Cs6Te2SeS [P3]
functional: PET-MAD-S 1.6 (machine-learned potential)
lowest zone-centre optic mode frequency (negative when imaginary): 40.54 1/cm

bismuth niobate [P2₁]
functional: SCAN
heat of formation: -2.1 eV/atom

SrTe₃O₈ [P4₂/m]
functional: r2SCAN
heat of formation: -1.6 eV/atom

WSeS [P-3m1], holes
functional: HSE06 + spin-orbit coupling
(PF/τ)_max (300 K, abs(S) ≥ 100 μV/K): 3.5 ×10¹⁰ W/(m K² s)
(PF/τ)_max (600 K, abs(S) ≥ 100 μV/K): 8.6 ×10¹⁰ W/(m K² s)
(PF/τ)_max (900 K, abs(S) ≥ 100 μV/K): 22 ×10¹⁰ W/(m K² s)

PtN₂H₈O₂Cl₂ [P2₁/m]
functional: r2SCAN+rVV10
n(N 2p) per atom summed over filled states: 4.2
N 2p-band center vs. VBM (occupied states): -6.17 eV
n(H 1s) per atom summed over filled states: 0.4
H 1s-band center vs. VBM (occupied states): -6.73 eV
n(Pt 5d) per atom summed over filled states: 7.8
Pt 5d-band center vs. VBM (occupied states): -3.33 eV

Al₆MnTa₆ [R3̄m]
functional: r2SCAN
modulus of the Mn atomic spin moment with SO coupling: 3.00 Bohr magnetons

YTa3O9 [P21/m]
functional: r2SCAN
V/N: 12 Å³ per atom

Ta₂Te₃ [C2/m], 600 K
functional: r2SCAN+rVV10
cutoff frequency for 50% of the phonon heat transport in 100 nm grains: 40 1/cm
cutoff frequency for 90% of the phonon heat transport in 100 nm grains: 113 1/cm

CrScK₂Se₄ [P2/m]
functional: r2SCAN+rVV10
splitting between the top valence band and the next same-spin band: 0.00 eV

D022-GaMn₃ [I4/mmm]
functional: r2SCAN
heat of formation: -0.2 eV/atom

Mo₂N(100) (I4₁/amd)/YSi₂(101̄0) (P6/mmm) junction
functional: r2SCAN+rVV10
work of separation W_sep: 3.39 J m-2
shortest nearest-neighbor distance across the interface: 1.95 Å
work function of Mo₂N minus that of YSi₂: -0.51 eV

AmLiSiO₄ [P2₁/c]
functional: r2SCAN
energy above the convex hull: 12 meV atom⁻¹
cohesive energy: 5.85 eV/atom
density ρ: 6.37 g/cm^3
ΔHf (incl. SOC): -3.024 eV/atom

Ca4InSb [P4/mmm]
functional: r2SCAN
V/N: 36 Å³ per atom

AmLiRb₂Cl₆ [Fm3̄m]
functional: r2SCAN+rVV10
cohesive energy: 3.70 eV/atom
density ρ: 3.77 g/cm^3

URb₂I₂Br₄ [C2/m]
functional: r2SCAN+U
Js: 0.063 T

La6MgGe2S14 [P3]
functional: r2SCAN
energy above the convex hull: 0.0 meV atom⁻¹
cohesive energy: 5.19 eV/atom
density ρ: 4.40 g/cm^3

Sr₄N₂S [Cmcm]
functional: HSE06 + spin-orbit coupling
undoped a-axis Seebeck coefficient at 900 K: -349 μV K⁻¹
undoped b-axis Seebeck coefficient at 900 K: -630 μV K⁻¹
Sc (undoped, 900 K): -751 μV K⁻¹

R-3m MoB2(01-12) on Pm-3m BaSnO3(100)
functional: r2SCAN+rVV10
remark: this method failed a lab check: work of separation
work of separation W_sep: 2.63 J m-2

K3Ta2S11 [C2/c]
functional: HSE06
calculated min. direct gap: 2.63 eV
calculated band gap with SOC: 2.59 eV
calculated min. direct gap (incl. SOC): 2.62 eV
measured: K3Ta2S11 (P21/c): band gap 2.21 eV (powder, diffuse reflectance)

BaTeO₆S [P2₁2₁2₁]
functional: r2SCAN
heat of formation: -1.9 eV/atom

KTe₃O₆F [R3̄]
functional: r2SCAN
me* in the ab plane: 1.1 m₀
electron effective mass along c: 2.0 m₀

Au₄Ag₃Cu [I4/mmm]
functional: r2SCAN
density of states at the Fermi energy: 0.26 per eV per atom

AuPtMg₂Sr [I4mm]
functional: r2SCAN
bulk elastic modulus: 65 GPa

ferroelectric lithium niobate, iron on the niobium site (FeNb)
functional: HSE06
remark: further charges may be stable
(0/−2) thermodynamic transition level above the valence band edge: 1.55 eV
(0/−2) thermodynamic transition level below the conduction band edge: 3.57 eV
(−2/−3) thermodynamic transition level above the valence band edge: 4.00 eV
(−2/−3) thermodynamic transition level below the conduction band edge: 1.12 eV